compound	symmetry	method	K_0 [GPa]	measured
Ti4TaB6	Cmmm	r2SCAN	240	-
SrCaPdGa	Amm2, orthorhombic	r2SCAN	34	-
Ba6Rh2As	C2/m	r²SCAN+rVV10	26	-
iridarsenite (IrAs2)	P21/c	r2SCAN	168	-
CuIrF6	P-1, triclinic	r2SCAN	41	-
Gd3Ga5O12 garnet	-	vdW-DF-cx	165	bulk modulus = 171.9 GPa (garnet, single crystal, 298 K, Hill average of single-crystal constants, adiabatic, ultrasonic pulse)
BaCdInBi2	R-3m, rhombohedral	r2SCAN	34	-
alpha-BiFeO3	-	optB86b-vdW	115	bulk modulus = 100 GPa (powder, synchrotron XRD in a diamond anvil cell at room temperature)
YCo2Ge	Pnma, orthorhombic	r2SCAN	110	-
WRe3	P6_3/mmc, hexagonal	r2SCAN	363	-
HfTiNb2C4	P2/m, monoclinic	r2SCAN	282	-
GdZnGe	P63/mmc	r2SCAN	83	-